Computed values

Pb(N₃)Br [No. 62] by r2SCAN+rVV10 => volume 18.4 Å³/atom
ZrGeC₂ [No. 156] by AM05 => volume 14.1 Å³/atom
Rb2CaZnH6 [Fm-3m] by DFT-r2SCAN => energy of formation -0.27 eV/atom
NiAl₃ (nickel trialuminide) [No. 166], (112̄0) face, slab thickness = 4.2 Å by DFT-PBEsol => surface energy 1.49 J/m2
Ti₂CoIr [No. 225] by DFT-r2SCAN => bulk modulus 202 GPa
beta-H₂CdO₂ by GW (G₀W₀@PBE) => calculated band gap 3.34 eV; vs measured: H2CdO2 (P-3m1): band gap = 4.45 eV (nanostructure, 40 nm, optical absorption)
ordered Cd₀.₅Zn₀.₅SiO₃ [No. 15] by SevenNet-0 (machine-learned potential) (remark: without LO-TO splitting) => top optical phonon 987 cm-1
Ge2ICl7 [Cm] by rev-vdW-DF2 => calculated band gap 2.60 eV
Ca₂La₂Sb₃ [No. 199] by DFT-r2SCAN => energy of formation -1.29 eV/atom
NaMn₅O₈ [No. 8] by DFT-r2SCAN => largest atomic moment 3.91 μB, magnetisation 0.30 T, lead of parallel spins over the best other order -58 meV per magnetic atom
Ag₃Rh [No. 187], constrained to the Ru₃Rh lattice by PET-OMat-S (machine-learned potential) (remark: without LO-TO splitting) => top optical phonon 310 cm-1
Zr₂CoGe₂ [No. 12] by DFT-r2SCAN => size of the spin polarisation at Fermi level 0.0 %
Cs₂LiAs₇ [No. 4] by r2SCAN+rVV10 => energy of formation -0.46 eV/atom
LAU-type SiO2 at 393 K and 4 bar, 20% Xe in Kr, emptied to 0.02 bar by VASP (rev-vdW-DF2) => working capacity 0.888 mmol/g, share released 89.4 %
InSc₂BN₄ [No. 8], (010) in-plane biaxial strain of +1.5%, no out-of-plane cell relaxation by DFT-r2SCAN => mean electron mass 0.20 m_e
Tl₂SrI₄ [No. 139] by DFT-HSE06 => calculated least direct gap 3.32 eV
TiWRuCu [No. 99] by DFT-r2SCAN => resistivity times mean free path, ρλ (in the basal plane) 13.03 10⁻¹⁶ Ω m², resistivity times mean free path, ρλ (along c) 46.62 10⁻¹⁶ Ω m²
RaSrTe4 [I422] by r2SCAN+rVV10 => net moment 0.00 μB/atom
LaCoO₃ (lanthanum cobaltite) [No. 2] by r2SCANh => volume 11.3 Å³/atom; vs measured: LaCoO3 (Pm-3m): volume = 11.15 Å³/atom (diffraction)
OsRe₂S₄Cl₂ [No. 12] by DFT-PBE => net moment 0.00 μB/atom
RbI2 [P-1] by DFT-r2SCAN (remark: or more) => electron mass in the heaviest direction 50 mₑ, hole mass in the heaviest direction 50 mₑ
PaB₁₂ [No. 225] by PBEsol, harmonic => lowest optical phonon at Γ (negative if imaginary) by PBEsol 254 cm⁻¹, highest phonon at Γ without the LO shift by PBEsol 1035 cm⁻¹, lowest phonon among the waves that double the cell (negative if imaginary) by PBEsol 141 cm⁻¹, most imaginary phonon (negative, or 0 if there is none) by PBEsol 0 cm⁻¹, top of the phonon spectrum by PBEsol 1035 cm⁻¹, mean phonon frequency by PBEsol 620 cm⁻¹
TaW₂ [No. 139] by DFT (LDA) => resistivity times mean free path, ρλ (in the basal plane) 8.888 10⁻¹⁶ Ω m², resistivity times mean free path, ρλ (along c) 10.13 10⁻¹⁶ Ω m²
body-centered tetragonal indium, (001) face, slab thickness = 6.7 Å by vdW-DF-cx (remark: doubtful) => work function 4.24 eV; vs measured: In (I4/mmm): work function = 4.2 eV
Nb₂MnB₆ [No. 191] by DFT-r2SCAN => shear modulus 170.3 GPa, Young's modulus 411 GPa
Ca₂Ir₂Al [No. 15], non-spin-polarized by DFT-r2SCAN => density 7.83 g/cm³, cohesive energy 5.08 eV/atom, states at Fermi level 0.48 per eV per atom
ErTmIr₂ [No. 225] by DFT-r2SCAN => energy of formation -1.01 eV/atom
LaPd₂In [No. 194] by DFT-r2SCAN => net moment 0.00 μB/atom
ordered In₀.₅Ga₀.₅S₀.₅Se₀.₅ [No. 160], nanosheet, 3-layer-thick film by PET-OMat-S+D3(BJ) (machine-learned potential) => cleavage energy 0.25 J/m2
CaCN2 [R-3m], +1.6% biaxial strain in the (0001) plane by GLLB-SC => calculated smallest direct gap 7.372 eV
corderoite (Hg₃S₂Cl₂) by DFT-HSE06 => calculated least direct gap 3.14 eV; vs measured: optical gap = 3.2 eV
ordered InSe₀.₅S₀.₅ [No. 164], nanosheet, 2-layer-thick film by PBE+D3(BJ) => cleavage energy 0.31 J/m2